DFT results

mBEEF run on Cd3SnSe4 (I-42m), +2% uniaxial strain along [100] finished: volume = 31.6 Å³ per atom
r2SCAN+rVV10 run on C2H2BNF4 (P21) finished: volume = 10.6 Å³ per atom [lab value: volume 11.65 Å³/atom (173 K, diffraction)]
r2SCAN meta-GGA run on Ce8FeS17 (C2/m) finished: volume = 22.7 Å³ per atom
DFT (PBEsol) run on Ta2CuPtPd12 (I4/mmm) finished: volume = 14.6 Å³ per atom
DFT (PBEsol) run on K2PtS2 (Cmc21), at 1 GPa finished: volume = 23.7 Å³ per atom [lab value: K2PtS2 (Immm) at ambient pressure: volume 23.82 Å³/atom (diffraction)]
HSE12s run on ordered Ba1.5Sr0.5ZnPSb (Pm) finished: volume = 33.4 Å³ per atom
SG4 run on HfTaW4C4 (P2/m) finished: volume = 11.9 Å³ per atom
MACE-MPA-0 (machine-learned potential) run on Ag2CuAl4 (R-3m) finished: volume = 16.9 Å³ per atom
r2SCAN meta-GGA run on VRu2TiN4 (P3m1) finished: volume = 9.7 Å³ per atom
PET-OMAD-S (machine-learned potential) run on kotulskite (PdTe) finished: volume = 21.1 Å³ per atom [lab value: volume 21.17 Å³/atom (diffraction)]
r2SCAN meta-GGA run on PtCu3 (Pm-3m) finished: volume = 12.5 Å³ per atom
DFT (PBEsol) run on wurtzite ZnS, -4.5% uniaxial strain along [1-100] finished: volume = 18.8 Å³ per atom [lab value: unstrained ZnS (P63mc): volume 19.81 Å³/atom (diffraction)]
r2SCAN meta-GGA run on AgAu8In2 (Immm) finished: volume = 19.0 Å³ per atom
r2SCAN+rVV10 run on BaLaAuTe3 (Pnma) finished: volume = 33.6 Å³ per atom
r2SCAN meta-GGA run on Hf4C2AsSe (P-6m2) finished: volume = 15.8 Å³ per atom
r2SCAN meta-GGA run on Be7C2N2 (Fd-3m) finished: volume = 6.7 Å³ per atom
SevenNet-0 (machine-learned potential) run on KAlC2O6 (R-3) finished: volume = 11.8 Å³ per atom
r2SCAN meta-GGA run on LaMoN3 (P21/m) finished: volume = 16.9 Å³ per atom
CAM-B3LYP run on CaGaAlS4 (P4/nbm) finished: volume = 22.7 Å³ per atom
HSE06 hybrid DFT run on Ba2SrTi2O7 (Fmm2) finished: volume = 13.8 Å³ per atom
r2SCAN meta-GGA run on YCuAl (P-62m) finished: volume = 19.0 Å³ per atom
r2SCAN meta-GGA run on MgRh2In2 (Imma) finished: volume = 18.8 Å³ per atom
r2SCAN+rVV10 run on C8H9IO2 (Cmc21) finished: volume = 10.7 Å³ per atom [lab value: volume 11.51 Å³/atom (296 K, diffraction)]
r2SCAN meta-GGA run on HfRu2Cu (P4/mmm), at 12 GPa finished: volume = 13.9 Å³ per atom